First-principles data

[optB88-vdW] Ca2IP in R-3m: theoretical minimum direct band gap = 1.893 eV
[TPSS] AlSb in F-43m, -0.8% biaxial strain in the (001) plane: theoretical minimum direct band gap = 1.687 eV [lab value: unstrained AlSb (F-43m): smallest direct gap = 2.39 eV (extrapolated to 0 K)]
[PBE0@PBE] cubic BP: theoretical minimum direct band gap = 4.982 eV [lab value: BP (F-43m): smallest direct gap = 4.25 eV (film, photo- and electroreflectance)]
[PBEsol] NaO2Rh in R-3m, on the lattice of NaCoO2: theoretical minimum direct band gap = 1.515 eV [lab value: unstrained NaO2Rh (R-3m): band gap = 1.8 eV (298 K, UV-vis diffuse reflectance)]